Calculated properties

PBEsol+DMFT gives Co₄AlGa₂Ge in No. 47 an electronic heat capacity coefficient of 35.256 mJ/(mol K²). PBEsol+DMFT predicts that Ta₃Cr in No. 123 (ε_biax = -2% in the (100) plane) has an electronic heat capacity coefficient of 13.352 mJ/(mol K²). PBEsol+DMFT gives Ni₃Sb₄ in No. 12 (P = 5 GPa) an electronic heat capacity coefficient of 8.295 mJ/(mol K²). PBEsol+DMFT gives SnMo2Se2Te4 in P3m1 an electronic heat capacity coefficient of 4.941 mJ/(mol K²). PBEsol+DMFT predicts that Nb2PtAl3 in Cmmm has an electronic heat capacity coefficient of 4.680 mJ/(mol K²). PBEsol+DMFT predicts that Sc4AgNi2Zn in R-3m has an electronic heat capacity coefficient of 15.928 mJ/(mol K²). PBEsol+DMFT gives the HfZrMoIr(1 1 0) surface in No. 216 (6.9 Å thin film) an electronic heat capacity coefficient of 13.608 mJ/(mol K²). PBEsol+DMFT gives CoNi2Al in P4/mmm an electronic heat capacity coefficient of 32.788 mJ/(mol K²). PBEsol+DMFT gives MoNi2Al in P4/mmm an electronic heat capacity coefficient of 9.628 mJ/(mol K²). PBEsol+DMFT gives Rh2ZnGe in Fm-3m an electronic heat capacity coefficient of 3.668 mJ/(mol K²). PBEsol+DMFT gives La₃Co₂Ni₄ in No. 12 an electronic heat capacity coefficient of 31.230 mJ/(mol K²). PBEsol+DMFT predicts that MoCu₃ in No. 47 has an electronic heat capacity coefficient of 7.696 mJ/(mol K²). PBEsol+DMFT gives HfPdAgSn in F-43m an electronic heat capacity coefficient of 3.264 mJ/(mol K²). PBEsol+DMFT predicts that HfIrCo₄ in No. 216 has an electronic heat capacity coefficient of 99.00 mJ/(mol K²). PBEsol+DMFT predicts that D019 WCo₃ in No. 194 has an electronic heat capacity coefficient of 17.804 mJ/(mol K²). PBEsol+DMFT predicts that Ba₂RuZnO₆ in No. 225 (under uniaxial strain of +2% in the [111] direction) (remark: not the ground state) has an electronic heat capacity coefficient of 48.79 mJ/(mol K²). PBEsol+DMFT gives Ti₂W₄MnCo in No. 11 ((2+2) SL) an electronic heat capacity coefficient of 29.568 mJ/(mol K²). PBEsol+DMFT predicts that CaIrRuSn₂ in No. 119 has an electronic heat capacity coefficient of 7.440 mJ/(mol K²). PBEsol+DMFT gives HfZrTiTe₆ in No. 146 an electronic heat capacity coefficient of 7.731 mJ/(mol K²). PBEsol+DMFT gives Ti₂ZnN in No. 63 an electronic heat capacity coefficient of 6.156 mJ/(mol K²). PBEsol+DMFT gives RhAgCu2 in Pmm2 an electronic heat capacity coefficient of 8.908 mJ/(mol K²). PBEsol+DMFT gives BaCaCo₂Si₂ in No. 99 an electronic heat capacity coefficient of 8.922 mJ/(mol K²). PBEsol+DMFT predicts that fluorite-type NiSi₂ has an electronic heat capacity coefficient of 2.085 mJ/(mol K²). PBEsol+DMFT predicts that NbFeS₅ in No. 11 (remark: doubtful: the cell's symmetry or starting geometry may have kept it from a lower structure) has an electronic heat capacity coefficient of 20.741 mJ/(mol K²). PBEsol+DMFT gives Ba3Ni2O6 in I4/mmm (-2.4% biaxial strain in the (100) plane, other dimensions held) an electronic heat capacity coefficient of 58.84 mJ/(mol K²). PBEsol+DMFT predicts that VB₂ in No. 166 (lattice fixed to that of WB₂) has an electronic heat capacity coefficient of 1.713 mJ/(mol K²). Experiment gives VB2 (P6/mmm) a Sommerfeld coefficient of 3.99 mJ/(mol K²) (from the heat capacity, on a strongly textured, nearly single-crystalline sample). PBEsol+DMFT predicts that Zr₂Ta₂CoIrSi₄ in No. 21 has an electronic heat capacity coefficient of 33.29 mJ/(mol K²). PBEsol+DMFT predicts that Co₂Pd₂Ni₃ in No. 8 has an electronic heat capacity coefficient of 238.77 mJ/(mol K²). PBEsol+DMFT predicts that the TiCo₂Al(1 0 0) surface in No. 44 (4.6 Å thin film) has an electronic heat capacity coefficient of 41.20 mJ/(mol K²). PBEsol+DMFT predicts that hexagonal close-packed Ru has an electronic heat capacity coefficient of 2.220 mJ/(mol K²). Experiment gives it a Sommerfeld coefficient of 2.95 mJ/(mol K²). PBEsol+DMFT predicts that ZrIrCoAl in F-43m has an electronic heat capacity coefficient of 21.804 mJ/(mol K²). PBEsol+DMFT predicts that V₄SSe₆Te in No. 8 has an electronic heat capacity coefficient of 62.30 mJ/(mol K²).